Calculations on Ag2CoSnS4 (I-4) with optB88-vdW yield a largest spin moment on one atom of 1.916 μB.
Experiment gives HfO2 (P21/c) a = 5.116, b = 5.172, c = 5.295 Å (on the paper's own axes). With RPBE, we obtain for monoclinic HfO2 a lattice constant a of 5.203 Å, a lattice constant b of 5.241 Å, a lattice constant c of 5.402 Å and a cell angle β of 99.69 degrees.